Computed values

Compound	Symmetry	System	Method	Remark	Result	measured
MgGeN2	R-3m	-	PET-OMAD-S (machine-learned potential)	-	isotropically averaged linear thermal expansion coefficient (TEC) at 300 K 8.961 ×10⁻⁶ K⁻¹; mode-averaged Grüneisen parameter at T = 300 K 1.624; isobaric heat capacity at 300 K 73.84 J/(mol K); entropy at 298.15 K 58.48 J/(mol K)	-
epsilon-ZrH2	I4/mmm	-	DFT-r2SCAN	-	isotropically averaged linear thermal expansion coefficient (TEC) at 300 K 5.626 ×10⁻⁶ K⁻¹; mode-averaged Grüneisen parameter at T = 300 K 1.286; isobaric heat capacity at 300 K 30.00 J/(mol K); entropy at 298.15 K 33.72 J/(mol K)	linear thermal expansion coefficient = 9.3 10⁻⁶/K (polycrystal, 297 to 573 K, X-ray diffraction), heat capacity = 31 J/(mol K) (single crystal, 298 K), standard entropy = 35 J/(mol K) (single crystal, 298 K)
HfTe2	P-3m1	-	DFT-PBEsol	-	isotropically averaged linear thermal expansion coefficient (TEC) at 300 K 15.84 ×10⁻⁶ K⁻¹; mode-averaged Grüneisen parameter at T = 300 K 0.877; isobaric heat capacity at 300 K 74.52 J/(mol K); entropy at 298.15 K 131.25 J/(mol K)	-
Ag<sub>3</sub>Sn	Pm-3m	-	DFT-PBEsol	-	isotropically averaged linear thermal expansion coefficient (TEC) at 300 K 20.77 ×10⁻⁶ K⁻¹; mode-averaged Grüneisen parameter at T = 300 K 2.779; isobaric heat capacity at 300 K 103.88 J/(mol K); entropy at 298.15 K 184.88 J/(mol K)	Ag3Sn (Pmmn): linear thermal expansion coefficient = 21 10⁻⁶/K (298 to 333 K), standard entropy = 187.5 J/(mol K) (298.15 K, solid-state EMF at 327-427 K)
CuTlSe<sub>2</sub>	I-42d	-	DFT-PBEsol	-	isotropically averaged linear thermal expansion coefficient (TEC) at 300 K 7.247 ×10⁻⁶ K⁻¹; mode-averaged Grüneisen parameter at T = 300 K 0.770; isobaric heat capacity at 300 K 96.72 J/(mol K); entropy at 298.15 K 171.48 J/(mol K)	standard entropy = 176.1 J/(mol K) (298 K, EMF)
ZrHfO<sub>4</sub>	I4<sub>1</sub>/a	-	PET-OMAD-S (machine-learned potential)	-	isotropically averaged linear thermal expansion coefficient (TEC) at 300 K 10.50 ×10⁻⁶ K⁻¹; linear thermal expansion coefficient perpendicular to the c axis at 300 K 8.366 ×10⁻⁶ K⁻¹; linear thermal expansion coefficient parallel to the c axis at 300 K 14.77 ×10⁻⁶ K⁻¹; mode-averaged Grüneisen parameter at T = 300 K 1.923; isobaric heat capacity at 300 K 116.82 J/(mol K); entropy at 298.15 K 117.48 J/(mol K)	-
Ba<sub>2</sub>AlNbO<sub>6</sub> (barium aluminum niobate)	Fm-3m	-	PET-OMAD-S (machine-learned potential)	-	isotropically averaged linear thermal expansion coefficient (TEC) at 300 K 9.167 ×10⁻⁶ K⁻¹; mode-averaged Grüneisen parameter at T = 300 K 1.710; isobaric heat capacity at 300 K 202.8 J/(mol K); entropy at 298.15 K 203.8 J/(mol K)	-
Ca<sub>3</sub>InPd<sub>4</sub>	Im-3m	-	PET-OMAD-S (machine-learned potential)	-	isotropically averaged linear thermal expansion coefficient (TEC) at 300 K 20.41 ×10⁻⁶ K⁻¹; mode-averaged Grüneisen parameter at T = 300 K 2.218; isobaric heat capacity at 300 K 200.32 J/(mol K); entropy at 298.15 K 332.96 J/(mol K)	-
BeRu<sub>3</sub>Ti<sub>4</sub>	Im-3m	-	DFT-PBEsol	-	isotropically averaged linear thermal expansion coefficient (TEC) at 300 K 6.933 ×10⁻⁶ K⁻¹; mode-averaged Grüneisen parameter at T = 300 K 1.605; isobaric heat capacity at 300 K 180.88 J/(mol K); entropy at 298.15 K 198.08 J/(mol K)	-
PdIn<sub>2</sub>	Fm-3m	-	PET-OMAD-S (machine-learned potential)	-	isotropically averaged linear thermal expansion coefficient (TEC) at 300 K 18.57 ×10⁻⁶ K⁻¹; mode-averaged Grüneisen parameter at T = 300 K 2.419; isobaric heat capacity at 300 K 75.81 J/(mol K); entropy at 298.15 K 128.70 J/(mol K)	-
cubic potassium hexahydridosilicate (K2SiH6)	-	-	DFT (LDA)	doubtful	isotropically averaged linear thermal expansion coefficient (TEC) at 300 K 32.23 ×10⁻⁶ K⁻¹; mode-averaged Grüneisen parameter at T = 300 K 1.549; isobaric heat capacity at 300 K 107.82 J/(mol K); entropy at 298.15 K 117.54 J/(mol K)	-
chalcopyrite BeSiAs<sub>2</sub>	-	-	PET-OMAD-S (machine-learned potential)	-	isotropically averaged linear thermal expansion coefficient (TEC) at 300 K 4.734 ×10⁻⁶ K⁻¹; mode-averaged Grüneisen parameter at T = 300 K 0.599; isobaric heat capacity at 300 K 82.12 J/(mol K); entropy at 298.15 K 94.64 J/(mol K)	-
MgCdSi<sub>2</sub>As<sub>4</sub>	I-4	-	DFT-r2SCAN	-	isotropically averaged linear thermal expansion coefficient (TEC) at 300 K 4.906 ×10⁻⁶ K⁻¹; mode-averaged Grüneisen parameter at T = 300 K 0.630; isobaric heat capacity at 300 K 179.76 J/(mol K); entropy at 298.15 K 245.28 J/(mol K)	-
KLiS	P4/nmm	-	PET-OMAD-S (machine-learned potential)	-	isotropically averaged linear thermal expansion coefficient (TEC) at 300 K 27.63 ×10⁻⁶ K⁻¹; mode-averaged Grüneisen parameter at T = 300 K 1.346; isobaric heat capacity at 300 K 70.20 J/(mol K); entropy at 298.15 K 88.32 J/(mol K)	-
fluorite-type PtSn<sub>2</sub>	-	-	DFT-r2SCAN	-	isotropically averaged linear thermal expansion coefficient (TEC) at 300 K 11.67 ×10⁻⁶ K⁻¹; mode-averaged Grüneisen parameter at T = 300 K 2.096; isobaric heat capacity at 300 K 75.15 J/(mol K); entropy at 298.15 K 129.57 J/(mol K)	-
cadmium silicon diphosphide chalcopyrite (CdSiP2)	-	-	DFT-PBEsol	-	isotropically averaged linear thermal expansion coefficient (TEC) at 300 K 4.168 ×10⁻⁶ K⁻¹; mode-averaged Grüneisen parameter at T = 300 K 0.612; isobaric heat capacity at 300 K 85.52 J/(mol K); entropy at 298.15 K 107.72 J/(mol K)	linear thermal expansion coefficient = 11 10⁻⁶/K (along a, 300 to 570 K), standard entropy = 122.2 J/(mol K)
Mo3As2P	R32	-	DFT-PBEsol	-	isotropically averaged linear thermal expansion coefficient (TEC) at 300 K 5.878 ×10⁻⁶ K⁻¹; mode-averaged Grüneisen parameter at T = 300 K 1.502; isobaric heat capacity at 300 K 136.14 J/(mol K); entropy at 298.15 K 149.58 J/(mol K)	-
Sc2RuIr	P4/mmm	-	DFT-PBEsol	-	isotropically averaged linear thermal expansion coefficient (TEC) at 300 K 8.252 ×10⁻⁶ K⁻¹; mode-averaged Grüneisen parameter at T = 300 K 1.746; isobaric heat capacity at 300 K 95.28 J/(mol K); entropy at 298.15 K 123.84 J/(mol K)	-
Ga4Bi3Sb	P-43m	-	DFT-PBEsol	-	isotropically averaged linear thermal expansion coefficient (TEC) at 300 K 6.144 ×10⁻⁶ K⁻¹; mode-averaged Grüneisen parameter at T = 300 K 0.627; isobaric heat capacity at 300 K 193.68 J/(mol K); entropy at 298.15 K 353.60 J/(mol K)	-
CsCl-type caesium iodide (CsI)	Pm-3m	under 2 GPa pressure	PET-OMAD-S (machine-learned potential)	-	isotropically averaged linear thermal expansion coefficient (TEC) at 300 K 29.61 ×10⁻⁶ K⁻¹; mode-averaged Grüneisen parameter at T = 300 K 1.925; isobaric heat capacity at 300 K 52.04 J/(mol K); entropy at 298.15 K 113.42 J/(mol K)	CsI (CsCl type, Pm-3m) at ambient pressure: heat capacity = 52.8 J/(mol K); CsI (Pm-3m) at ambient pressure: Grüneisen parameter = 2 (expansion), standard entropy = 123 J/(mol K) (298 K); CsI (cubic, Pm-3m) at ambient pressure: linear thermal expansion coefficient = 50 10⁻⁶/K (single crystal)
AlB2-type zirconium boride (ZrB2)	P6/mmm	-	DFT-r2SCAN	-	isotropically averaged linear thermal expansion coefficient (TEC) at 300 K 4.844 ×10⁻⁶ K⁻¹; mode-averaged Grüneisen parameter at T = 300 K 1.362; isobaric heat capacity at 300 K 48.51 J/(mol K); entropy at 298.15 K 35.46 J/(mol K)	linear thermal expansion coefficient = 6.88 10⁻⁶/K (293 to 1373 K), heat capacity = 48.2 J/(mol K) (C32, 298 K), standard entropy = 35.9 J/(mol K) (298 K)
YCd	R-3m	-	DFT-PBEsol	-	isotropically averaged linear thermal expansion coefficient (TEC) at 300 K 11.76 ×10⁻⁶ K⁻¹; mode-averaged Grüneisen parameter at T = 300 K 1.363; isobaric heat capacity at 300 K 51.00 J/(mol K); entropy at 298.15 K 92.52 J/(mol K)	-
α-silver gallate (AgGaO2)	-	-	PET-OMAD-S (machine-learned potential)	-	isotropically averaged linear thermal expansion coefficient (TEC) at 300 K 8.367 ×10⁻⁶ K⁻¹; mode-averaged Grüneisen parameter at T = 300 K 1.290; isobaric heat capacity at 300 K 81.04 J/(mol K); entropy at 298.15 K 90.80 J/(mol K)	-
Nb	Im-3m	-	DFT-r2SCAN	-	isotropically averaged linear thermal expansion coefficient (TEC) at 300 K 7.671 ×10⁻⁶ K⁻¹; mode-averaged Grüneisen parameter at T = 300 K 1.747; isobaric heat capacity at 300 K 25.17 J/(mol K); entropy at 298.15 K 36.42 J/(mol K)	linear thermal expansion coefficient = 7.2 10⁻⁶/K, Grüneisen parameter = 1.68 (at normal volume (V/V0 = 1)), heat capacity = 24.8 J/(mol K) (293 K), standard entropy = 36.4 J/(mol K) (298.15 K, evaluated compilation)